Computed values

PBEsol+DMFT run on orthorhombic Rh₂CdMg₃ (Cmmm, #65) finished: electronic heat capacity coefficient γ = 7.386 mJ/(mol K²)
PBEsol+DMFT run on SrRu2Ga5 (Immm), +4.5% shear strain between [010] and [100] finished: electronic heat capacity coefficient γ = 10.688 mJ/(mol K²)
PBEsol+DMFT run on modified-fluorite RuO₂ finished: electronic heat capacity coefficient γ = 9.144 mJ/(mol K²); vs lab value: RuO2 (P42/mnm): Sommerfeld coefficient 5.13 mJ/(mol K²) (from 1.1 to 10 K, from the heat capacity, on a single crystal)
PBEsol+DMFT run on tetragonal Co₂Cu₂Al (I4/mmm, #139) finished: electronic heat capacity coefficient γ = 27.625 mJ/(mol K²)
PBEsol+DMFT run on monoclinic HfZrCo₂Cd (C2, #5) finished: electronic heat capacity coefficient γ = 13.035 mJ/(mol K²)
PBEsol+DMFT run on layered perovskite Sr₂MoO₄ (I4/mmm, #139) finished: electronic heat capacity coefficient γ = 11.907 mJ/(mol K²); vs lab value: Sommerfeld coefficient 11.97 mJ/(mol K²) (below 10 K, by heat-pulse calorimetry, on a polycrystal)
PBEsol+DMFT run on orthorhombic Hf₂Ti₂Mn₃Ir (Pmmm, #47) finished: electronic heat capacity coefficient γ = 23.064 mJ/(mol K²)
PBEsol+DMFT run on trigonal Co₃AuSn₂ (101̄0) surface (P3̄m1, #164), thickness t = 7.5 Å finished: electronic heat capacity coefficient γ = 114.96 mJ/(mol K²)
PBEsol+DMFT run on WV2MoSe8 (Cm) finished: electronic heat capacity coefficient γ = 18.22 mJ/(mol K²)
PBEsol+DMFT run on Ti4InO2S (P-6m2) finished: electronic heat capacity coefficient γ = 19.456 mJ/(mol K²)
PBEsol+DMFT run on tetragonal Ti₄CoGa₃ (P4/mmm, #123) finished: electronic heat capacity coefficient γ = 21.440 mJ/(mol K²)
PBEsol+DMFT run on orthorhombic Sc₂ZrCoCu₂Al₃ (Amm2, #38) finished: electronic heat capacity coefficient γ = 25.632 mJ/(mol K²)
PBEsol+DMFT run on tetragonal CoPt₆Ni (P4/mmm, #123) finished: electronic heat capacity coefficient γ = 106.96 mJ/(mol K²)
PBEsol+DMFT run on ScNi2P2 (I4/mmm) finished: electronic heat capacity coefficient γ = 3.490 mJ/(mol K²)
PBEsol+DMFT run on hexagonal Ta₂RuAl₃ (101̄0) surface (P6₃/mmc, #194), thickness t = 4.4 Å finished: electronic heat capacity coefficient γ = 7.158 mJ/(mol K²)
PBEsol+DMFT run on rhombohedral SrNi₂Cd (R3̄m, #166) finished: electronic heat capacity coefficient γ = 6.368 mJ/(mol K²)
PBEsol+DMFT run on rhombohedral NbRuCoAl₉ (R3, #146) finished: electronic heat capacity coefficient γ = 52.62 mJ/(mol K²)
PBEsol+DMFT run on orthorhombic NiPt₃ (Pmmm, #47), lattice fixed to that of NiCu₃ finished: electronic heat capacity coefficient γ = 11.964 mJ/(mol K²)
PBEsol+DMFT run on trigonal Ti₆C (P3̄1m, #162) finished: electronic heat capacity coefficient γ = 12.964 mJ/(mol K²)
PBEsol+DMFT run on tetragonal La₂PdNi₃As₄ (P4̄m2, #115) finished: electronic heat capacity coefficient γ = 10.98 mJ/(mol K²)
PBEsol+DMFT run on α-Ti, [0001]–[112̄0] shear strain: +5.4% finished: electronic heat capacity coefficient γ = 2.944 mJ/(mol K²); vs lab value: unstrained Ti (P63/mmc): Sommerfeld coefficient 3.35 mJ/(mol K²) (normal state, low-temperature heat capacity)
PBEsol+DMFT run on BaIrNiCu (R3m) finished: electronic heat capacity coefficient γ = 7.280 mJ/(mol K²)
PBEsol+DMFT run on rhombohedral Ti₄CuAl₃ (R3m, #160) finished: electronic heat capacity coefficient γ = 14.776 mJ/(mol K²)
PBEsol+DMFT run on CoPt2Ni (P-1) finished: electronic heat capacity coefficient γ = 94.84 mJ/(mol K²)